Computed values

[r²SCAN+rVV10] Na2ZnAc2S5 (P63mc): volumetric mass density = 4.70 g/cc, atomisation energy per atom = 4.50 eV per atom
[PBEsol] Ba2SrSi6 (P-3m1): electron-phonon-coupling-weighted log-average phonon energy = 20.4 meV, intrinsic London penetration depth = 60 nm, intrinsic coherence length ξ0 = 4734 nm, λ⟨ω²⟩ = 252 meV²
[r2SCAN] TaMn6Ir6 (Cmmm): volumetric mass density = 14.90 g/cc, E_compound − E_competing phases = 28 meV per atom, atomisation energy per atom = 5.88 eV per atom, DOS at EF = 0.45 per eV per atom
[r2SCAN] CaCu2SiS4 (I-42m): volumetric mass density = 3.43 g/cc, atomisation energy per atom = 4.30 eV per atom
[r2SCAN] RhCuZn2 (I4/mmm): volumetric mass density = 9.56 g/cc, atomisation energy per atom = 3.39 eV per atom, DOS at EF = 0.25 per eV per atom
[MEAM (force field)] beta-cobalt aluminide, at p = 15 GPa: volume = 10.8 Å^3/atom
[r2SCAN] ScNi2CuZn2 (P6/mmm): magnetic moment per atom = 0.00 Bohr magnetons per atom
[PBE] LuB3O6 (Ibam): magnetic moment per atom = 0.00 Bohr magnetons per atom
[BEEF-vdW] sodium lanthanum oxide (NaLaO2) (Fd-3m), compare: structure: formation energy calculated with the BEEF-vdW functional = -2.672 eV per atom, BEEF-vdW ensemble spread in E_form = 0.259 eV per atom, ensemble standard deviation of the energy relative to the lower-energy structure reported in its trial = 20 meV per atom, fraction of the ensemble placing it below the lower-energy structure in its trial report = 0.0 %
[r2SCAN] TaTc6Ga (P-6m2): volumetric mass density = 11.84 g/cc, atomisation energy per atom = 6.01 eV per atom, DOS at EF = 1.072 per eV per atom
[r2SCAN] TlMo3Se3 (P63/m): volume = 23.2 Å^3/atom
[PET-OMAD-S (machine-learned potential)] InGaPAs (R3m): volume = 24.1 Å^3/atom
[HSE06] LiTlSe (Pnma): calculated bandgap = 1.67 eV
[MACE-MPA-0 (machine-learned potential)] Ta2NbN3 (P-62m): E_f = -1.02 eV per atom
[r2SCAN] MnSiP (Cmce): E_f = -0.23 eV per atom
[r²SCAN+rVV10] Cs2SeBr2Cl4 (I4/mmm): max. Brillouin FOM (n⁷p²/ρv) = 1247 10⁻⁹ m² s/kg, pressure dependence of the mean index of refraction d⟨n⟩/dP = 71.40 10⁻³ per GPa, highest photoelastic stress coefficient = 30.8 per TPa, maximum acousto-optic figure of merit M2 for longitudinal waves = 158.32 10⁻¹⁵ s³/kg
[r2SCAN] CsAgZrS3 (Cmcm): volume = 25.6 Å^3/atom
[HSE06] In2Si2O7 (C2/m): volume = 12.0 Å^3/atom [experiment: volume = 11.89 Å³/atom (300 K, diffraction)]
[HSE06@PBE] vacancy-ordered double perovskite cesium hexachlorostannate, (001) biaxial strain, ε = +1%: calculated Eg^dir = 4.026 eV [experiment: unstrained Cs2SnCl6 (vacancy-ordered double perovskite, Fm-3m): band gap = 3.9 eV]
[HSE06] Cs2AgInP2 (Ibam): calculated Eg^dir = 1.95 eV
[rev-vdW-DF2] SnZnS2 (R3m), sheet, 4 layers: cleavage energy = 0.32 J m-2
[HSE06] Li2BeC (P3m1): calculated bandgap = 0.17 eV
[r2SCAN] GdFe2Si2 (I4/mmm): volumetric mass density = 6.84 g/cc, E_compound − E_competing phases = -55 meV per atom, atomisation energy per atom = 5.08 eV per atom, DOS at EF = 0.27 per eV per atom
[PBEsol] Mg2Zn2Mo5N9 (R3m): PBEsol orientation-averaged coefficient of linear thermal expansion α at 300 K in the full quasiharmonic approximation = 6.2 ppm/K, PBEsol thermal expansion mode cancellation ratio −α_neg/α_pos at 300 K = 0.0 %
[r2SCAN] RuBe2Si (Fm-3m): volumetric mass density = 5.92 g/cc, atomisation energy per atom = 4.66 eV per atom, DOS at EF = 0.50 per eV per atom
[r²SCAN+rVV10] α-LaS2 (P21/c): volume = 23.0 Å^3/atom [experiment: LaS2 (Pnma): volume = 22.93 Å³/atom (diffraction)]
[PBEsol] BaBe2N2 (I4/mcm): me* = 0.45 m0
[r2SCAN] SrRhSi (P4/nmm): volumetric mass density = 4.89 g/cc, E_compound − E_competing phases = -28 meV per atom, atomisation energy per atom = 4.81 eV per atom, DOS at EF = 0.43 per eV per atom
[PBE] CeMoC2 (Pnma): magnetic moment per atom = 0.00 Bohr magnetons per atom
[PBEsol, for the best-conducting or the mean polarisation] PdPb (Pm-3m), wavelength: 633, thickness: 10 (remark: above a zero of ε1 at 2.65 eV that is too damped to count): energy of the first plasmon for the polarisation of highest conductivity or averaged over polarisations = 10.66 eV
[r²SCAN+rVV10] K2NbMo5S6 (Pm): magnetic moment per atom = 0.00 Bohr magnetons per atom
[HSE06] CsWO3(IO3) (Pna21): calculated Eg^dir = 4.30 eV